DFT results

SrSnGeSe4 (P21) / r2SCAN+rVV10 / heat of formation: -0.92 eV per atom
tetragonal LuCdIn2 (P4/mmm) / DFT-r2SCAN / heat of formation: -0.40 eV per atom
Sc2Ir3Si5 (C2/c) / DFT-r2SCAN / heat of formation: -0.93 eV per atom
Ti3Nb2Cr3N8 (Pm) / MACE-MPA-0 (machine-learned potential) / heat of formation: -1.05 eV per atom
hexagonal LaZn5 (P6/mmm) / optB88-vdW / heat of formation: -0.33 eV per atom; vs experiment: formation enthalpy = -188 kJ/mol (at 298 K, by solution calorimetry in tin)
Rb2NaAu7 (P3m1) / DFT-r2SCAN / heat of formation: -0.26 eV per atom
cubic Nb4CoBe (F-43m) / DFT-r2SCAN / heat of formation: 0.07 eV per atom
alpha-sodium molybdate / DFT-PBEsol / heat of formation: -2.12 eV per atom; vs experiment: formation enthalpy = -364 kcal/mol, or -2.25 eV/atom (298 K)